Simulation summary

DD-RSH-CAM gives Sr2SiS4 (space group P21/m) a theoretical band gap by DD-RSH-CAM of 4.79 eV. Experiment gives it an optical gap of 4.35 eV (roughly, the onset of absorption, at an unstated temperature, by diffuse reflectance, on a powder).